DFT results

Experimentally, Ba3SiO5 (I4/mcm) has a volume of 16.62 Å³/atom (diffraction). With r²SCAN+D4, we obtain for tribarium silicate (space group No. 215) a cell volume per atom of 18.2 Å³ per atom.
With r²SCAN, we obtain for Zr3Ti2Si3 (space group P63/mcm) a cell volume per atom of 17.5 Å³ per atom.
With HSE03, we obtain for SnRh2Cr (space group No. 139) (-2% strain applied along the [110] axis) a cell volume per atom of 15.0 Å³ per atom.
Calculations on Rh2Ni5V2 (space group No. 2) with r²SCAN yield a cell volume per atom of 11.7 Å³ per atom.
Calculations on Nb3S2 (space group No. 139) with r²SCAN+rVV10 yield a cell volume per atom of 17.2 Å³ per atom.
With r²SCAN+rVV10, we obtain for Ga2AuRbBr8 (space group No. 147) a cell volume per atom of 30.9 Å³ per atom.
Calculations on Ca8Pt2Sn (space group C2/m) with r²SCAN yield a cell volume per atom of 30.5 Å³ per atom.
With r²SCAN+rVV10, we obtain for Cu8Cd4Sn3TaTe8Se8 (space group Imm2) a cell volume per atom of 26.7 Å³ per atom.
With rev-vdW-DF2, we obtain for PtSn3S2Se6 (space group No. 10) a cell volume per atom of 24.3 Å³ per atom.
Experiment gives Na2In2B2P4O16(OH)2 (P21/c) a volume of 11.12 Å³/atom (diffraction). Calculations on Na2In2B2P4O16(OH)2 (space group P21/c) with r²SCAN yield a cell volume per atom of 11.2 Å³ per atom.
With PET-OMat-S (machine-learned potential), we obtain for Fe3NbTe4 (space group No. 215) a cell volume per atom of 26.3 Å³ per atom.
Experimentally, K3NiO2 (P41212) has a volume of 21.34 Å³/atom (diffraction). With r²SCAN, we obtain for K3NiO2 (space group P42/mnm) a cell volume per atom of 21.1 Å³ per atom.
Calculations on PuNi2Si2 (space group I4/mmm) with LDA yield a cell volume per atom of 14.1 Å³ per atom.
Calculations on Y2TeS (space group No. 166) with HSE yield a cell volume per atom of 24.8 Å³ per atom.
Calculations on TlHS (space group P-1) with r²SCAN+D3(BJ) yield a cell volume per atom of 23.5 Å³ per atom.
When TlAsSe2 (P21/c) is measured, the volume is 27.29 Å³/atom (293 K, diffraction). Calculations on TlAsSe2 (space group P21/c) with RPBE (remark: it relaxed far from the starting structure) yield a cell volume per atom of 41.4 Å³ per atom.
Calculations on a random alloy of Mg0.625Ag0.375Te (space group P63mc) with r²SCAN+rVV10 yield a cell volume per atom of 32.3 Å³ per atom.
With r²SCAN, we obtain for Li4AmB2O6 (space group No. 136) a cell volume per atom of 10.6 Å³ per atom.
Calculations on SrBi2O4 (space group C2/m) (+1% uniaxial strain along [001]) with PET-MAD-S 1.6+D3(BJ) (machine-learned potential) yield a cell volume per atom of 18.2 Å³ per atom.
Calculations on AgPdTa3 (space group No. 107) with r²SCAN yield a cell volume per atom of 17.1 Å³ per atom.
Calculations on Al8Ru2Ni3Rh3 (space group No. 123) with HISS yield a cell volume per atom of 12.5 Å³ per atom.
With r²SCAN, we obtain for Sc3NaCs2F12 (space group No. 166) a cell volume per atom of 18.0 Å³ per atom.
With r²SCAN, we obtain for SnPdLa4 (space group No. 11) a cell volume per atom of 30.7 Å³ per atom.
With MACE-MPA-0 (machine-learned potential), we obtain for Ga2CuIr2FeTi2 (space group No. 115) ((001)-plane biaxial strain: -1%) a cell volume per atom of 13.7 Å³ per atom.